Simulation summary

When conduction electrons in monoclinic Cu2B2SeS3 (C2) is calculated with HSE06 + spin-orbit coupling, the max. power factor/τ (T = 300 K) is 6.3 ×10¹⁰ W/(m K² s), the max. power factor/τ (T = 600 K) is 22 ×10¹⁰ W/(m K² s) and the max. power factor/τ (T = 900 K) is 42 ×10¹⁰ W/(m K² s). We ran HSE06 on SrTa2O6 (P-31m) and found that its computed bandgap energy is 6.06 eV. Experimentally, SrTa2O6 (Pnma) has a band gap of 4.4 eV (powder, diffuse-reflection absorption spectroscopy).